Q: What does r2SCAN give for TaGaPb₂O₆ [R3]?
A: The mh* along the heaviest direction is 0.66 m0, the VB1–VB2 splitting at the VBM is 0.47 eV, the minimum energy separation to the next conduction band for states near the CBM is 0.77 eV, the smallest separation ΔE_min to the next band for near-edge hole states is 0.37 eV, the energy separation between the CBM and the opposite-spin conduction band edge is 0.00 eV and the magnitude of the exchange splitting of the valence band edge is 0.00 eV.

Q: What does r2SCAN give for NiLi₆N₃ [Cmcm]?
A: The average volume per atom is 10.3 Å³ per atom.

Q: What does r2SCAN give for potassium perbromate [I4₁/a]?
A: The net magnetization is 0.00 μ_B/atom.

Q: What does r2SCAN give for IrLi [P6₃/mmc]?
A: The ρph(300 K) along the most conductive axis is 7.12 uOhm cm, the ρ_max/ρ_min over crystal directions is 359.97, the phonon-limited resistivity at 77 K from the Ziman formula (r2SCAN) is 1.86 uOhm cm, the phonon-limited (1/ρ)(dρ/dT) at T = 300 K from r2SCAN is 0.354 % per K, the Drude momentum relaxation time at T = 300 K calculated with r²SCAN is 8.8 fs and the r2SCAN plasma frequency is 7.24 eV.

Q: What does r2SCAN give for PdRb₂H₆ [Fm-3m]?
A: The average volume per atom is 17.2 Å³ per atom.

Task: estimate the PBEsol result for Si: the Si(001) surface with 1 C, 1 Si, 1 Sn and 2 H added, structure 8650ad.
Answer: energy referenced to the starting point -2.32 eV

Q: What does a calculation of effective masses (r2SCAN on HSE06's structure, without spin-orbit coupling) give for Ba4Hf3PoO12 [P4/mbm]?
A: The lowest hole effective mass in any crystal direction is 0.16 m0, the mh* along the heaviest direction is 27.29 m0, the VB1–VB2 splitting at the VBM is 2.44 eV, the minimum energy separation to the next conduction band for states near the CBM is 0.00 eV, the smallest separation ΔE_min to the next band for near-edge hole states is 2.33 eV and the energy separation between the CBM and the opposite-spin conduction band edge is 0.00 eV.

Q: What does TPSS give for a sheet of r-boron nitride (1-layer)?
A: The surface ionisation energy is 5.79 eV.

Task: estimate the PBEsol result for Ra2BaUO6 [P21/c].
Answer: ΔEf -3.02 eV atom⁻¹

Task: estimate the r2SCAN+U fit to orders result for K2Fe4O7 [P-31m].
Answer: magnon bandwidth from energy mapping 122 meV, Curie-Weiss temperature from energy mapping -1140 K, magnon velocity vm by energy-mapping analysis 30.0 km/s and mean-field T_N from exchange constants fitted to magnetic orderings 1062 K

Q: What does r2SCAN+rVV10, from the optical spectrum give for BaZnSb2 [I4/mmm]?
A: The plasma frequency of the conduction electrons is 3.45 eV.

Task: estimate the r2SCAN result for GdNi2Be3 [P6/mmm].
Answer: ρ_calc 6.75 g/cc, signed distance to the hull of all other phases (positive above) 55 meV/atom, cohesive energy per atom 4.41 eV atom⁻¹ and electronic DOS g(EF) 0.56 per eV per atom

Task: estimate the r2SCAN, quasi-harmonic to first order result for Al₂Cu₂Si₃P₇ [C2].
Answer: r²SCAN orientation-averaged coefficient of linear thermal expansion at 300 K 4.8 10⁻⁶/K, mean αL (r²SCAN, 300–1000 K) 5.9 10⁻⁶/K, Grüneisen γ (300 K, r²SCAN) 0.75 and (∂P/∂T)_V at 300 K (r2SCAN) 1.39 MPa/K

Q: What does a learned potential, harmonic, on a structure that the potential relaxed and DFT didn't give for RuCeN₂ [P4/mmm]?
A: The frequency of the softest zone-centre optic mode with a machine-learning interatomic potential (negative when imaginary) is 138 1/cm, the ML-potential frequency of the top Gamma-point phonon excluding the LO shift is 686 1/cm, the MLIP-predicted frequency of the softest cell-doubling mode (negative for an unstable mode) is 58 1/cm, the largest imaginary phonon frequency from a machine-learning potential (given as negative, 0 if none) is 0 1/cm, the highest phonon wavenumber calculated with a machine-learning force field is 829 1/cm and the MLIP-predicted mean phonon wavenumber is 307 1/cm.

Q: What does r2SCAN+U give for FeLi₂GeO₄ [Pmn2₁]?
A: The net magnetization is 0.00 μ_B/atom.

Task: estimate the GW (G₀W₀@PBEsol) result for marcasite-type osmium diphosphide [Pnnm].
Answer: computed energy band gap 1.01 eV
In experiments on it, the band gap is 1.2 eV (C18).

Q: What does the Bethe-Salpeter equation (on r2SCAN's bands) give for KP₄O₆Cl [P6/mmm]?
A: The Eb^BSE (lowest singlet exciton) is 0.841 eV, the splitting between the lowest singlet and the lowest bright exciton is 0.000 meV, the total oscillator strength of the first bright excitonic transition is 6.47 per nm³, the first bright exciton's oscillator strength in its most strongly absorbed polarisation is 9.7 per nm³ and the ΔEST is 708.6 meV.

Q: What does LDA give for lithium antimonide [Fm-3m]?
A: The computed lowest direct bandgap is 2.287 eV.
Measurements on Li3Sb (Fm-3m) find a smallest direct gap of 3.1 eV (film, optical).

Task: estimate the r2SCAN result for full-Heusler SnNi₂Ti (at p = 8 GPa).
Answer: average volume per atom 13.4 Å³ per atom
In the lab, SnNi2Ti (Fm-3m) at ambient pressure shows a volume of 14.11 Å³/atom (diffraction).

Task: estimate the PBE+D3(BJ) result for a sheet of α-ZrNI [Pmmn] (1 layer).
Answer: cleaving energy 0.28 J m-2

Task: estimate the PBEsol result for 6H-silicon carbide [P6₃mc] (initially P63mc) (remark: without LO-TO splitting).
Answer: top zone-centre optical mode 931 1/cm
Experimentally, SiC (3-layer polytype, F-43m) has a highest zone-centre phonon of 795 cm⁻¹ (Raman).

Q: What does r2SCAN+D4 give for C₆O₂N₄S₂ [P-1]?
A: The ρ_calc is 1.99 g/cc and the signed distance to the hull of all other phases (positive above) is 350 meV/atom.

Q: What does MACE-MPA-0 (machine-learned potential) give for Ni₂Co₃Si₁₀ [I4/mmm] (remark: without LO-TO splitting)?
A: The top zone-centre optical mode is 364 1/cm.

Q: What does r2SCAN give for FeCu₄LiO₈ [P2/m]?
A: The largest site-resolved magnetic moment is 3.22 Bohr magnetons, the μ_0M_s is 0.00 T and the energy of the lowest non-ferromagnetic order relative to the ferromagnetic state is -25 meV per magnetic atom.

Task: estimate the PBEsol result for trilithium hexafluoroaluminate [C2].
Answer: net magnetization 0.00 μ_B/atom

Q: What does r2SCAN give for NiIrRu₂ [P3m1]?
A: The softest optical mode frequency at q = 0 (negative if unstable) is 107.2 1/cm.

Q: What does HSE06 give for KSiB₃ [Cm]?
A: The computed energy band gap is 2.79 eV.

Q: What does PBE0 give for half-Heusler titanium cobalt antimonide [F-43m] (uniaxially strained by +1.2% along [110])?
A: The computed energy band gap is 2.11 eV.

Q: What does r2SCAN give for NiYbPH [P4/nmm]?
A: The ρ_calc is 8.44 g/cc, the signed distance to the hull of all other phases (positive above) is -33 meV/atom, the cohesive energy per atom is 4.07 eV atom⁻¹ and the electronic DOS g(EF) is 0.71 per eV per atom.

Task: estimate the LDA (VWN) result for wurtzite beryllium telluride.
Answer: reciprocal of the direction-averaged inverse hole effective mass 0.349 m0

Q: What does HSE06 give for TaThO₄Cl [C2/m]?
A: The computed energy band gap is 5.66 eV.

Q: What does a learned potential, quasi-harmonic to first order, on a structure that the potential relaxed and DFT didn't give for Ca4Rh7P6 [Im-3m]?
A: The axial thermal expansivity (1/c)(dc/dT) at 300 K from an ML potential is 11.4 10⁻⁶/K.